Q: What does HSE06 give for Zn3Al2Te6 in C2?
A: The calculated band gap is 2.29 eV.

Task: estimate the r2SCAN result for tetragonal GePoO4 in I41/amd.
Answer: calculated band gap 3.73 eV

Q: What does HSE06 give for tetragonal AgCrTeF2 in P4/mmm?
A: The calculated band gap is 0.00 eV.

Q: What does HSE06 give for chalcopyrite MgSiAs2?
A: The calculated band gap is 1.84 eV.
Experimentally, MgSiAs2 (I-42d) has a band gap of 1.83 eV.